DFT results

Task: estimate the DFT-r2SCAN result for BaMg2AgAu4 [R-3m].
Answer: bulk modulus B0 60 GPa

Task: estimate the r²SCAN+SOC result for a Br_Te center in A15 Nb3Te (1 in 16).
Answer: density of states within about 0.4 eV of the Fermi energy 0.520 states/eV per atom

Task: estimate the rev-vdW-DF2 result for SnPt3S8 [P-3m1].
Answer: cell volume per atom 19.4 Å³ per atom

Task: estimate the r²SCAN+U result for a neutral Vac_Cr center in CrVMoO7 [P-1] (Cr-rich).
Answer: change in total magnetization 2 Bohr magnetons

Q: What does DFT-r2SCAN give for NbFe4Co [F-43m]?
A: The intensity reflection coefficient at 450 nm is 51 %, the intensity reflection coefficient at 550 nm is 61 %, the intensity reflection coefficient at 633 nm is 62 % and the intensity reflection coefficient at 650 nm is 62 %.

Task: estimate the r²SCAN+rVV10 result for TaV2S6 [P-1].
Answer: density of states at the Fermi level with spin-orbit coupling 0.14 per eV per atom and cohesive energy including spin-orbit coupling 5.12 eV/atom

Task: estimate the DFT-r2SCAN result for CaPtAl4 [Cmcm].
Answer: interband imaginary permittivity ε″ at 3 eV 16 and interband imaginary permittivity ε″ at 5 eV 5.8

Task: estimate the DFT-r2SCAN result for Ga2SnS4 [Cccm].
Answer: calculated bandgap 2.08 eV

Q: What does r²SCAN+rVV10 give for C6H8N2O4S [P21/m]?
A: The ΔEf is -0.49 eV/atom.

Q: What does r²SCAN+rVV10 with HSE06 band edges give for a V_As center in Ca6Bi2AsP [P21/c] (in the growth that favours it most)?
A: The defect formation energy ΔHD,q (q = +3, EF = EV) is 0.22 eV, the defect formation energy ΔHD,q (q = +2, EF = EV) is 0.11 eV, the defect formation energy ΔHD,q (q = +1, EF = EV) is 0.79 eV and the defect formation energy ΔHD,q (q = 0, EF = EV) is 2.15 eV.

Q: What does DFT-HSE06 give for InGaAl2N4 [C2/m]?
A: The lowest optical-branch frequency at the BZ center (negative for an imaginary mode) is 148.5 cm-1.

Q: What does DFT-r2SCAN give for PdGa [Pm-3m] (remark: without LO-TO splitting)?
A: The ω_max(Γ) is 150 cm-1.

Task: estimate the DFT-HSE06 result for CuO [I4/m].
Answer: calculated direct band gap 3.07 eV

Task: estimate the DFT-r2SCAN result for monoclinic Gd2O3 [C2/m].
Answer: CBM effective mass 1.50 m₀

Task: estimate the r²SCAN shifted to the HSE06 gap result for AgIrF5 [C2/c].
Answer: calculated absorption onset relative to the band gap 0.05 eV, optical absorption edge at 10 μm⁻¹ (direct transitions only) 2.18 eV and photovoltaic efficiency limit of a 0.5 μm film from direct optical transitions 22.1 %

Q: What does r²SCAN+rVV10 give for InPuOTe2 [P4/nmm]?
A: The first-neighbor distance r(Pu–O) is 2.34 Å and the first-neighbor distance r(In–Te) is 2.85 Å.

Task: estimate the r²SCAN+rVV10 result for Na4Rh2As4H [P4/mnc].
Answer: density ρ 5.35 g/cc, E_hull (compound itself excluded from the hull) 65 meV per atom, atomisation energy per atom 3.28 eV/atom and density of states at the Fermi energy 0.27 per eV per atom

Q: What does DFT-HSE06 give for FeNbO4 [I-4m2]?
A: The calculated direct band gap is 2.83 eV.
As measured, FeNbO4 (alloy, Pbcn) has a band gap of 2.08 eV (photoelectrochemical spectral response).

Q: What does DFT-r2SCAN give for Yb2O2Se [P-3m1]?
A: The B/G is 1.91, the compressional wave velocity is 4.47 km/s, the transverse acoustic velocity is 2.48 km/s, the average speed of sound is 2.77 km/s, the θD is 323 K and the minimum phonon thermal conductivity is 0.81 W/mK.

Q: What does DFT-r2SCAN give for ZrRuSn [P4/nmm]?
A: The 4d orbital population per Zr atom (occupied states) is 2.9, the Zr 4d-band center vs. EF (occupied states) is -2.26 eV, the 4d orbital population per Ru atom (occupied states) is 7.4, the Ru 4d-band center vs. EF (occupied states) is -2.47 eV, the 5s orbital population per Sn atom (occupied states) is 1.4 and the Sn 5s-band center vs. EF (occupied states) is -7.94 eV.

Q: What does r²SCAN+rVV10 with HSE06 band edges give for MnS(100) on a Si2CN4(100) substrate?
A: The valence band discontinuity ΔEv (positive if higher in MnS) is 1.05 eV and the conduction band discontinuity ΔEc (positive if higher in MnS) is -1.90 eV.

Task: estimate the r²SCAN+rVV10 shifted to the HSE06 gap result for K3NdSm2Se6 [C2/m].
Answer: zero-frequency electronic refractive index 2.29, electronic dielectric constant 5.26, 589 nm refractive index 2.45, optical birefringence (λ → ∞) 0.137, optical birefringence at 589 nm 0.191 and V-number 9.9

Task: estimate the r²SCAN + SOC result for BaTaSe3 [P63/mmc] (remark: The undoped crystal's own electrons and holes change the coefficient by 10 μV/K or more up to 10²¹ per cm³ at 300 K, up to 10²¹ at 600 K and up to 10²¹ at 900 K, and the second set's often at heavier doping and lower temperature too. Those values, of which some even have their sign reversed, hang on the overlap, and on giving electrons and holes the same relaxation time. r2SCAN can close a real gap).
Answer: Seebeck coefficient S (undoped, DOS scattering, 300 K) 28 μV K⁻¹, Seebeck coefficient S (undoped, DOS scattering, 600 K) 53 μV K⁻¹ and Seebeck coefficient S (undoped, DOS scattering, 900 K) 68 μV K⁻¹

Task: estimate the DFT-r2SCAN result for Ca3N2 [Ia-3] (at 600 K).
Answer: phonon thermal conductivity 3.3 W/mK, κL (isotopically pure) 3.6 W/mK, phonon thermal conductivity for a grain size of 100 nm 2.7 W/mK, constant-volume heat capacity 2.15 MJ/(m³ K) and anharmonic linewidth/frequency (heat-capacity-weighted, %) 5.1